Q: What does r2SCAN+rVV10 give for K2TeI4 (P4/mmm)?
A: The atomic volume is 43.5 Å³/atom.

Q: What does HSE06 give for Ag2TiOF4 (Pnma)?
A: The calculated energy band gap is 3.85 eV.

Q: What does r2SCAN give for LuNiZn4 (P-6m2)?
A: The atomic volume is 15.3 Å³/atom.

Task: estimate the HSE06 result for Rb4Zr3Se14 (C2/c).
Answer: calculated minimum direct energy gap 2.20 eV

Task: estimate the r2SCAN result for rhombohedral perovskite RbGeBr3.
Answer: density 3.66 g cm⁻³, decomposition energy (negative if stable) 16 meV atom⁻¹ and cohesion energy 2.91 eV/atom

Q: What does r2SCAN give for Er2RhPd (P4/mmm)?
A: The E_f is -0.98 eV/atom.

Task: estimate the PBEsol result for NaCl-type CaTe (under an applied pressure of 6 GPa).
Answer: atomic volume 27.8 Å³/atom
As measured, CaTe (Fm-3m) at ambient pressure has a volume of 31.93 Å³/atom (diffraction).

Task: estimate the PBEsol+DMFT at 600 K result for Li2CoSiO4 (Pc) (double counting: following, kelvin: 600).
Answer: magnetic-ion character at the poorer band edge in DMFT, set to 0 if gapless or if a wide band determines the gap 86 % and DMFT lasting moment m averaged over the Co sites 2.9 Bohr magnetons

Q: What does PBEsol give for TiNb3 (P4/mmm)?
A: The min. optical phonon freq. at Γ (imag. as negative) is 100.6 1/cm.

Task: estimate the r2SCAN result for RuAl (P-6m2) (lattice fixed to that of RuCu).
Answer: min. optical phonon freq. at Γ (imag. as negative) 183.3 1/cm, phonon-induced electrical resistivity parallel to the basal plane at 300 K 17.67 μΩ-cm, phonon-limited electrical resistivity ρ_c at 300 K 6.011 μΩ-cm, λ 0.620 and average distance an electron travels between collisions at 300 K 5.404 nm
Experimentally, unstrained RuAl (Pm-3m) has a resistivity of 14.3 μΩ cm (polycrystal, 300 K, van der Pauw).

Q: What does PBEsol give for PtCoO2 delafossite (biaxial ε_∥ = +1.5%, (0001) plane)?
A: The electrical resistivity at 300 K is 3.9 μΩ-cm.
When unstrained PtCoO2 (delafossite, R-3m) is measured, the resistivity is 2.1 μΩ cm (single crystal, in the basal plane, 295 K, four-probe a.c. transport).

Q: What does rev-vdW-DF2 give for ordered GeS0.5Te0.5 (R3m) (biaxial ε_∥ = -0.75%, (0001) plane)?
A: The atomic volume is 23.7 Å³/atom.